Crystal & Symmetry & Case & Method & Remark & Result & observed \\
\hline
HfO₆SrTaTl & R3, rhombohedral & - & r2SCAN meta-GGA & - & magnetic moment 0.00 μ_B/atom & - \\
AsCaNa & P4/nmm, tetragonal & - & r2SCAN+rVV10 & - & calculated direct band gap 1.79 eV & - \\
Si₄TiV & F222, orthorhombic & - & r2SCAN meta-GGA & - & ΔEf -0.48 eV/atom & - \\
silicon(IV) selenide & I4̄2d, tetragonal & lattice parameters set to SiS₂ values & GLLB-SC & - & hole effective mass (harmonic mean over directions) 0.433 m_e & - \\
FeLiO₄Si & Pc, monoclinic & - & r2SCAN+U & - & maximum magnetic moment on an individual atom 3.83 μB; saturation magnetization 0.00 T; energy of the lowest non-ferromagnetic order relative to the ferromagnetic state -6 meV per magnetic atom & - \\
Ta6Cu4Ga3 & P212121 & - & r2SCAN meta-GGA & - & Fermi velocity (RMS average) 1.36 10⁵ m/s & - \\
As₂GeS₆Tl₂ & P3̄, trigonal & - & r2SCAN meta-GGA & - & electron effective mass 0.38 m_e & - \\
Y2Co3Si8 & I4mm & - & r2SCAN meta-GGA & - & ΔEf -0.52 eV/atom & - \\
AsBeNaO₄ & I4̄, tetragonal & - & HSE06 hybrid DFT & - & calculated E_gap 6.48 eV & - \\
Ga₂Y & P6/mmm, hexagonal & - & r2SCAN+rVV10 & - & magnetic moment 0.00 μ_B/atom & - \\
cubic perovskite caesium calcium fluoride & - & - & r2SCAN meta-GGA & - & volume 18.5 Å³ per atom & - \\
Ge₂TaTi & P4/mmm, tetragonal & - & MACE-MPA-0 (machine-learned potential) & - & arithmetic mean of the Voigt and Reuss shear moduli 63.45 GPa; Hill Young's modulus EH 167.1 GPa; C11 230.8 GPa; C12 170.5 GPa; C13 51.48 GPa; C33 361.4 GPa & - \\
3C-aluminium nitride & - & - & SevenNet-0 (machine-learned potential) & - & hardness (Vickers, empirical estimate) 14.69 GPa; polycrystalline longitudinal sound velocity 10.18 km s⁻¹; transverse sound velocity vt of the polycrystalline aggregate 5.518 km s⁻¹; ΘD (elastic) 833.2 K & AlN (P63mc): longitudinal speed of sound 10400 m/s, or 10.4 km/s (single crystal, thickness extensional mode); AlN (wurtzite, P63mc): Vickers hardness 12 GPa (ceramic, 298 K), transverse speed of sound 6333 m/s, Debye temperature 950 K (0 K, calorimetric) \\
C₂HfTiW & R3m, rhombohedral & - & r2SCAN meta-GGA & - & volume 12.5 Å³ per atom & - \\
rhombohedral perovskite cesium tribromogermanate & - & - & HSE06 hybrid DFT & - & calculated direct band gap 1.31 eV & - \\
Cl₆O₂S₂ & P1̄, triclinic & - & r2SCAN+D4 & - & ρ 2.02 g cm⁻³; energy relative to competing phases 12 meV per atom & - \\
BiLaSb₂Th₂ & P3̄m1, trigonal & - & PBEsol with the coupling to phonons & - & Sommerfeld coefficient 10.98 mJ/(mol K²) & - \\
In₂PtTe₄ & I4/m, tetragonal & - & r2SCAN meta-GGA & - & shear modulus μ 17 GPa; modulus of elasticity 40 GPa & - \\
O₁₈Pr₄Rh₅Sc₃ & P2₁, monoclinic & - & r2SCAN meta-GGA & - & volume 11.8 Å³ per atom & - \\
GaIn₃Se₄ & P3m1, trigonal & ε_[11̄00] = -2%, uniaxial & PBE+D3(BJ) & - & energy relative to the unstrained structure 2.075 meV per atom; applied uniaxial stress (σ > 0 for tension) -1.189 GPa & - \\
Al₂MgZn & Cmcm, orthorhombic & - & DFT (PBEsol) & - & volume 17.4 Å³ per atom & - \\
KLaTe₂ & R3̄m, rhombohedral & - & r2SCAN+rVV10 & - & ρ 4.69 g cm⁻³; energy of cohesion 4.28 eV/atom & - \\
KCaBe3F9 & P-6c2 & - & r2SCAN0 & - & calculated E_gap 10.78 eV & - \\
Sr2CaI6 & P42/mnm & - & r2SCAN+rVV10 & - & ΔEf -1.87 eV/atom & - \\
AlGaN₃Sc & Imm2, orthorhombic & biaxial ε∥ = +2%, (001) plane & DFT (PBE) & - & lowest ω_opt(Γ) (< 0 if imaginary) -109.1 1/cm; mean clamped-ion dielectric constant 8.252; polarization-averaged long-wavelength refractive index 2.873 & - \\
neodymium dititanate & Fd3̄m, cubic & - & r2SCAN meta-GGA & without LO-TO splitting & maximum zone-center phonon frequency (no LO-TO splitting) 739 1/cm & - \\
BrCl₂CsSr & I4/mcm, tetragonal & - & r2SCAN+rVV10 & - & volume 35.9 Å³ per atom & - \\
Pr2MgAu5Hg2 & R-3m & - & a learned potential, at 300 K with vibrations, on a structure that the potential relaxed and DFT didn't & - & V(300 K) from an ML potential including phonons 21.54 Å³ per atom & - \\
Mg₃O₄Zn & Pm3̄m, cubic & - & DFT (PBEsol) & - & arithmetic mean of the Voigt and Reuss shear moduli 110.1 GPa; Hill Young's modulus EH 270.2 GPa; relative total energy (R3̄m phase taken as zero) -5.01 meV per atom & - \\
BCrO₇V & P2₁, monoclinic & - & DFT (PBE) & - & volume 16.0 Å³ per atom & - \\
T2-MgAl2C2 & P-3m1 & - & DFT (PBEsol) & - & volume 11.4 Å³ per atom & volume 11.49 Å³/atom (298 K, diffraction) \\
Cl₆Gd₃N & P1̄, triclinic & - & PBEsol, on the structure from r2SCAN+rVV10 & - & ε∞ (PBEsol) 4.13 & - \\